[an optimally tuned hybrid with spin-orbit coupling] corundum-type Mg4Nb2O9: calculated band gap = 6.26 eV
[PBEsol+SOC] Hf4Zr2TiCrN4 (space group #44): calculated band gap = 0.00 eV
[hybrid DFT (HSE06)] α-CoI2 (space group P-3m1): calculated band gap = 2.69 eV
[hybrid DFT (HSE06)] Sr6BiSb2As (space group #14): calculated band gap = 1.17 eV
[HISS+SOC] MoPtPdNi (space group #99): calculated band gap = 0.00 eV
[DD-r2SCANH] 2H-MoTe2 (space group P63/mmc), -1% biaxial strain in the (0001) plane: calculated band gap = 1.15 eV; vs expt.: unstrained MoTe2 (P63/mmc): band gap = 0.94 eV (room-temperature photoluminescence)
[DFT (r2SCAN)] Cs2KSrPb2Po(CO3)2F3 (space group #156) (remark: without spin-orbit coupling): calculated band gap = 1.50 eV
[hybrid DFT (HSE06)] AgMg5O6 (space group #12): calculated band gap = 2.10 eV
[DFT (r2SCAN)] Hf2Zn3In (space group Fmmm): calculated band gap = 0.00 eV
[G₀W₀@r2SCAN] α-CsCl (space group Pm-3m), on the r2SCAN+rVV10 structure: calculated band gap = 8.40 eV; vs expt.: band gap = 8.3 eV
[HSE06+D3(BJ)] Nb3TeCl7 (space group #156): calculated band gap = 1.61 eV
[DFT (LDA)] Sr2TcO4, (001) film, about 13 Å thick, with Pb for the outermost Sr: calculated band gap = 0.00 eV